{"compound": "LuNixFe1−xO3 (x = 0.75)", "space_group": "Pnma, #62", "system": "random-alloy phase", "method": "r²SCAN+U", "mixing energy [meV per atom]": 7.4, "symmetric Margules parameter W [eV per shared site]": 0.198, "total spin moment per atom [Bohr magnetons per atom]": 0.40, "theoretical density [g/cm^3]": 8.90, "excess volume relative to Vegard's law [%]": 0.3}
{"compound": "Ag3 Al5", "space_group": "P-6m2, #187", "method": "BEEF-vdW", "mean atomic volume [Å³ per atom]": 17.1}
{"compound": "As3 Cr2 Y1", "space_group": "P63/mcm, #193", "method": "r²SCAN+rVV10", "magnetic moment [Bohr magnetons per atom]": 1.01}
{"compound": "Sr3CaHg8", "space_group": "Cm", "method": "GGA-PBEsol", "mean atomic volume [Å³ per atom]": 26.6}
{"compound": "witherite (BaCO3)", "space_group": "Pnma", "method": "HSE", "computed lowest direct bandgap [eV]": 6.28, "computed fundamental gap including spin–orbit effects [eV]": 6.29}
{"compound": "C7 Si5 Ti2", "space_group": "R3m, #160", "system": "-2.25% biaxial (0001) strain at constant perpendicular cell length", "method": "HSE", "computed E_g [eV]": 1.61}
{"compound": "Ba5 Br5 In1", "space_group": "C2/m, #12", "method": "r²SCAN+rVV10", "imaginary part of the interband dielectric function at 0.5 eV": 11, "imaginary part of the interband dielectric function at 0.75 eV": 8.6, "imaginary part of the interband dielectric function at 1 eV": 6.9, "imaginary part of the interband dielectric function at 1.25 eV": 6.6, "imaginary part of the interband dielectric function at 1.5 eV": 5.3, "imaginary part of the interband dielectric function at 2 eV": 4.0}
{"compound": "Au1 N2 Sc4 Sn1", "space_group": "P-6m2, #187", "system": "119Sn Mössbauer resonance", "method": "r²SCAN", "tin isomer shift referenced to SnO2 or CaSnO3 [mm/s]": 2.14, "ΔE_Q(Sn) [mm/s]": 2.75, "tin electric field gradient (V_zz) [×10²¹ V/m²]": -33.1, "asymmetry parameter of the electric field gradient at Sn": 0.00}
{"compound": "Gd1 O6 Pa2", "space_group": "Immm, #71", "method": "r²SCAN", "width of the hyperbolic region [eV]": 0.37, "average interband ε₂ between 800 and 2500 nm": 2.8}
{"compound": "K2Zn2Si8O19", "space_group": "C2", "method": "r²SCAN", "average self-force constant of K [N/m]": 36, "average self-force constant of Zn [N/m]": 197, "average self-force constant of Si [N/m]": 776, "average self-force constant of O [N/m]": 376}
{"compound": "HgTe6", "space_group": "C2", "system": "temperature: 300, carriers: electrons, doping: 19", "method": "phonons at Γ and the response to a field (r²SCAN+rVV10)", "relative permittivity ε_r (static, AMSET input)": 43.1, "polar phonon effective energy ħω_eff [meV]": 11}
{"compound": "ordered Mg0.5Zn0.5S", "space_group": "Pmn21, #31", "system": "n-type conduction", "method": "HSE06+SOC", "thermoelectric power at 600 K and a carrier density of 1e+18 cm⁻³ [uV/K]": -401, "thermoelectric power at 600 K and a carrier density of 1e+19 cm⁻³ [uV/K]": -210, "thermoelectric power at 600 K and a carrier density of 1e+20 cm⁻³ [uV/K]": -69}
{"compound": "ordered In0.5Ga1.5O3", "space_group": "Cm, #8", "method": "HSE", "computed lowest direct bandgap [eV]": 3.76, "theoretical density [g/cm^3]": 6.11, "energy relative to competing phases [meV per atom]": 23, "expt.": "In0.5Ga1.5O3 (alloy, monoclinic beta-Ga2O3 type (dominant), C2/m): band gap = 4.55 eV (film)"}
{"compound": "Al1 In2 Sb3", "space_group": "I-4m2, #119", "system": "In on the Al site, at the chemical potential limit most favorable to the defect", "method": "r²SCAN+rVV10 with HSE06 band edges", "formation energy at the VBM for charge state 0 [eV]": -0.04}
{"compound": "H4 Pd1 Pt1 Rb4", "space_group": "Cmmm, #65", "method": "mBEEF", "computed E_g [eV]": 1.37}
{"compound": "YNi2Cu", "space_group": "R-3m", "method": "r²SCAN", "reflectance at 450 nm [%]": 58, "reflectance at 550 nm [%]": 59, "reflectance at 633 nm [%]": 61, "reflectance at 650 nm [%]": 61}
{"compound": "Al2 Sr3 Zn4", "space_group": "C2/m, #12", "method": "r²SCAN", "worst-axis ρ_0λ [×10⁻¹⁶ Ω m²]": 32.7}
{"compound": "Ag1 Au1 Bi1 Cl6 Tl1", "space_group": "R3, #146", "method": "r²SCAN", "frequency of the highest optical mode at Γ in the computed cell [cm^-1]": 262.4}
{"compound": "As1 Ba6 N1 P2", "space_group": "P21/c, #14", "method": "r²SCAN+rVV10", "K [GPa]": 33.2}
{"compound": "Cs2 O13 U2 W2", "space_group": "P-1, #2", "method": "r²SCAN", "hole effective mass along a direction 10° from [01−1] [m₀]": 4.2, "hole effective mass along a direction 14° from [011] [m₀]": 6.3}
{"compound": "Ca1 Li2 O1 Te1", "space_group": "P4/mmm, #123", "system": "at the lattice parameters of Li2CaOSe", "method": "HSE", "computed direct gap E_g,dir [eV]": 2.557}
{"compound": "La3 Ni1", "space_group": "Pnma, #62", "method": "r²SCAN", "μ_0M_s [T]": 0.036, "spin polarization of the density of states at the Fermi level [%]": 12}
{"compound": "antiperovskite Mn3AgN", "method": "AM05", "remark": "not the ground state", "magnetic moment [Bohr magnetons per atom]": 1.99}
{"compound": "Cu2 O7 Sr4", "space_group": "P21/c, #14", "system": "Cl-on-O substitution, Wyckoff position 4e at (0.31, 0.73, 0.19), chemical potentials fixed by the host's decomposition products", "method": "r²SCAN with HSE06 band edges", "remark": "further charges may be stable", "formation energy at the VBM for charge state 0 [eV]": 1.86, "formation energy at the VBM for charge state -1 [eV]": 4.60}
{"compound": "Hg4S3Se", "space_group": "I4/mmm", "method": "mBEEF", "formation energy per atom [eV atom⁻¹]": 0.09}
{"compound": "Na1 Se2 Tb1", "space_group": "R-3m, #166", "system": "n-type conduction", "method": "HSE", "thermoelectric power at 900 K and a carrier density of 1e+18 cm⁻³ [uV/K]": -664, "thermoelectric power at 900 K and a carrier density of 1e+19 cm⁻³ [uV/K]": -466, "thermoelectric power at 900 K and a carrier density of 1e+20 cm⁻³ [uV/K]": -272, "thermoelectric power at 900 K and a carrier density of 1e+21 cm⁻³ [uV/K]": -108}
{"compound": "α-PbO2-type GeO2", "space_group": "Pbcn", "system": "electrons", "method": "HSE06+SOC", "maximum power factor divided by relaxation time at 300 K [×10¹⁰ W/(m K² s)]": 2.1, "maximum power factor divided by relaxation time at 600 K [×10¹⁰ W/(m K² s)]": 5.8, "maximum power factor divided by relaxation time at 900 K [×10¹⁰ W/(m K² s)]": 10}
{"compound": "As2 Sn1 Te4", "space_group": "R-3m, #166", "method": "r²SCAN+rVV10 shifted to the HSE06 gap", "static index of refraction (electronic only)": 7.55, "optical permittivity ε_opt": 57.0, "RI at 589 nm": 4.55, "optical birefringence (λ → ∞)": 0.535, "birefringence at 589 nm": 0.422, "energy at which direct absorption first reaches 1 per micrometre [eV]": 0.50}
{"compound": "AgMg2AlS4", "space_group": "I-42m", "method": "r²SCAN", "Al–S nearest-neighbor distance [Å]": 2.26, "Mg–S nearest-neighbor distance [Å]": 2.45, "Ag–S nearest-neighbor distance [Å]": 2.58}
{"compound": "Gd1 S1 Se1 Tl1", "space_group": "R3m, #160", "method": "r²SCAN+rVV10 shifted to the HSE06 gap", "real part of the refractive index at 589 nm with the electric field perpendicular to c": 2.88, "refractive index along the c axis at 589 nm": 2.95}
{"compound": "BaCaFeN2", "space_group": "C2/m", "system": "at 600 K", "method": "r²SCAN", "3rd-order/2nd-order force ratio in percent for thermal displacements with classical statistics": 27, "percent 4-phonon contribution to τ⁻¹ of heat-carrying phonons": 9, "wave-like tunneling share of κ_L in percent": 6}
{"compound": "amorphous Zn28Sn27Ga24In21 oxide", "method": "r²SCAN+rVV10", "remark": "a learned potential made the glass", "density (d) [g/cm^3]": 6.084, "E [GPa]": 106.742, "⟨CN_cation⟩": 5.038, "average bond length [Å]": 2.032, "ΔE_f [eV atom⁻¹]": -1.773}